Compound; Space group; Case; experiment; Functional; Result
BaCuBiP; P4/nmm; -; -; r²SCAN+rVV10; "E_hull 81 meV atom⁻¹; E_coh per atom 3.76 eV atom⁻¹; Fermi-level density of states 0.50 per eV per atom; bare Sommerfeld coefficient 4.76 mJ/(mol K²); calculated density 6.99 g/cc; ΔHf (incl. SOC) -0.650 eV atom⁻¹"
Cr2CAs; P63/mmc; -; -; DFT-r2SCAN; "E_hull 71 meV atom⁻¹; E_coh per atom 4.50 eV atom⁻¹; Fermi-level density of states 0.41 per eV per atom; bare Sommerfeld coefficient 3.92 mJ/(mol K²); calculated density 6.64 g/cc"
CaEuU2O8; R-3m; -; -; DFT-r2SCAN; "E_hull 8 meV atom⁻¹; E_coh per atom 6.67 eV atom⁻¹; Fermi-level density of states 0.57 per eV per atom; bare Sommerfeld coefficient 16.1 mJ/(mol K²); calculated density 8.48 g/cc; ΔHf (incl. SOC) -3.551 eV atom⁻¹"
WRu3; I4/mmm; -; -; PBEsol+DMFT; Sommerfeld coefficient γ 8.952 mJ/(mol K²)
DyZn2; Imma; -; -; DFT-r2SCAN; "E_hull 0.0 meV atom⁻¹; Fermi-level density of states 0.54 per eV per atom; bare Sommerfeld coefficient 3.81 mJ/(mol K²); calculated density 8.32 g/cc"
MgCN2; R-3m; -; -; DFT-PBEsol; entropy at 298.15 K 56.84 J/(mol K)
Ni2AuIn; P4/mmm; -; -; PBEsol+DMFT; Sommerfeld coefficient γ 3.424 mJ/(mol K²)
Y3InS2; P63/mmc; element: In, at: M; -; r²SCAN, harmonic; "band-edge frequency ratio f_upper/f_lower of the first phononic bandgap calculated with r2SCAN (1 if no gap exists) 1.06; r2SCAN ZPE 31.7 meV atom⁻¹; entropy of lattice vibrations at 298 K at the r2SCAN level 210.0 J/(mol K); lowest phonon frequency at the M point (r2SCAN, negative if imaginary) 16 1/cm; r2SCAN In-projected mean phonon frequency ⟨ω⟩ 81 1/cm; mean force constant of In (r2SCAN) 60 N/m"
CaYAl4; F-43m; -; -; DFT-r2SCAN; "E_hull 17 meV atom⁻¹; E_coh per atom 3.88 eV atom⁻¹; Fermi-level density of states 0.51 per eV per atom; bare Sommerfeld coefficient 7.14 mJ/(mol K²); calculated density 3.18 g/cc"
TiP2; I4/mcm; -; TiP2 (phase not stated): density 4.272 g/cm³ (X-ray); DFT-r2SCAN; "E_hull 37 meV atom⁻¹; E_coh per atom 4.67 eV atom⁻¹; Fermi-level density of states 0.16 per eV per atom; bare Sommerfeld coefficient 1.14 mJ/(mol K²); calculated density 4.03 g/cc"
HfTi2O; Cmmm; -; -; DFT-r2SCAN; "E_hull 0.0 meV atom⁻¹; E_coh per atom 6.20 eV atom⁻¹; Fermi-level density of states 0.48 per eV per atom; bare Sommerfeld coefficient 4.56 mJ/(mol K²); calculated density 8.31 g/cc; ΔHf (incl. SOC) -1.554 eV atom⁻¹"
NbFeRhPt; Pmmm; -; -; DFT-r2SCAN; "E_hull 27 meV atom⁻¹; E_coh per atom 6.04 eV atom⁻¹; Fermi-level density of states 0.34 per eV per atom; bare Sommerfeld coefficient 3.20 mJ/(mol K²); calculated density 12.78 g/cc; ΔHf (incl. SOC) -0.480 eV atom⁻¹"
La8Ru3Rh; Cm; -; -; DFT-r2SCAN; "E_hull 84 meV atom⁻¹; E_coh per atom 4.96 eV atom⁻¹; Fermi-level density of states 0.74 per eV per atom; bare Sommerfeld coefficient 20.9 mJ/(mol K²); calculated density 5.94 g/cc"
ScB4; P4/mbm; -; -; DFT-r2SCAN; "entropy of lattice vibrations at 50 K 2.0 J/(mol K); entropy of lattice vibrations at 100 K 12.0 J/(mol K); entropy of lattice vibrations at 200 K 36.5 J/(mol K); entropy of lattice vibrations at 298 K 60.5 J/(mol K); entropy of lattice vibrations at 600 K 122.0 J/(mol K); entropy of lattice vibrations at 1000 K 178.5 J/(mol K)"
HfZr2Ni4Bi2Sb2; I-42m; -; -; DFT-r2SCAN; "constant-volume heat capacity (Cv, 50 K) 78 J/(mol K); constant-volume heat capacity (Cv, 100 K) 178 J/(mol K); constant-volume heat capacity (Cv, 200 K) 243 J/(mol K); constant-volume heat capacity (Cv, 298 K) 260 J/(mol K); constant-volume heat capacity (Cv, 600 K) 271 J/(mol K); constant-volume heat capacity (Cv, 1000 K) 273 J/(mol K)"
Ni7SiAs2P2; I4/mmm; -; -; DFT-r2SCAN; "E_hull 91 meV atom⁻¹; E_coh per atom 4.52 eV atom⁻¹; Fermi-level density of states 0.35 per eV per atom; bare Sommerfeld coefficient 10.0 mJ/(mol K²); calculated density 6.80 g/cc"
YNiGe3; I4mm; -; YNiGe3 (Cmmm): Sommerfeld coefficient 3.6 mJ/(mol K²) (from the heat capacity, on a single crystal); DFT-r2SCAN; "E_hull 111 meV atom⁻¹; E_coh per atom 4.58 eV atom⁻¹; Fermi-level density of states 0.20 per eV per atom; bare Sommerfeld coefficient 2.30 mJ/(mol K²); calculated density 6.83 g/cc"
RhPt2Al4; R-3m; -; -; DFT-r2SCAN; "E_hull 0.0 meV atom⁻¹; E_coh per atom 5.57 eV atom⁻¹; Fermi-level density of states 0.12 per eV per atom; bare Sommerfeld coefficient 2.03 mJ/(mol K²); calculated density 9.45 g/cc; ΔHf (incl. SOC) -1.109 eV atom⁻¹"
Rb3KTl4Cl8; R-3m; -; -; r²SCAN+rVV10; "entropy of lattice vibrations at 50 K 192 J/(mol K); entropy of lattice vibrations at 100 K 398 J/(mol K); entropy of lattice vibrations at 200 K 653 J/(mol K); entropy of lattice vibrations at 298 K 808 J/(mol K); entropy of lattice vibrations at 600 K 1085 J/(mol K); entropy of lattice vibrations at 1000 K 1288 J/(mol K)"
Li2Th2As3O; P4/nmm; -; -; DFT-r2SCAN; "E_hull 36 meV atom⁻¹; E_coh per atom 5.06 eV atom⁻¹; Fermi-level density of states 0.14 per eV per atom; bare Sommerfeld coefficient 2.64 mJ/(mol K²); calculated density 7.68 g/cc; ΔHf (incl. SOC) -1.750 eV atom⁻¹"
Sr2NiGe3; Fmmm; -; -; DFT-r2SCAN; "E_hull 0.0 meV atom⁻¹; E_coh per atom 3.93 eV atom⁻¹; Fermi-level density of states 0.42 per eV per atom; bare Sommerfeld coefficient 5.94 mJ/(mol K²); calculated density 5.31 g/cc"
BaSrMgAg; Amm2; -; -; DFT-r2SCAN; "E_hull 51 meV atom⁻¹; E_coh per atom 2.23 eV atom⁻¹; Fermi-level density of states 0.70 per eV per atom; bare Sommerfeld coefficient 6.56 mJ/(mol K²); calculated density 3.86 g/cc"
Y12Fe6Al; Im-3; -; -; DFT-r2SCAN; "E_hull 85 meV atom⁻¹; E_coh per atom 4.24 eV atom⁻¹; Fermi-level density of states 0.84 per eV per atom; bare Sommerfeld coefficient 37.8 mJ/(mol K²); calculated density 5.03 g/cc"
Y2MnGe2; C2/m; -; -; DFT-r2SCAN; "E_hull 0.0 meV atom⁻¹; E_coh per atom 4.68 eV atom⁻¹; Fermi-level density of states 0.15 per eV per atom; bare Sommerfeld coefficient 1.75 mJ/(mol K²); calculated density 5.95 g/cc"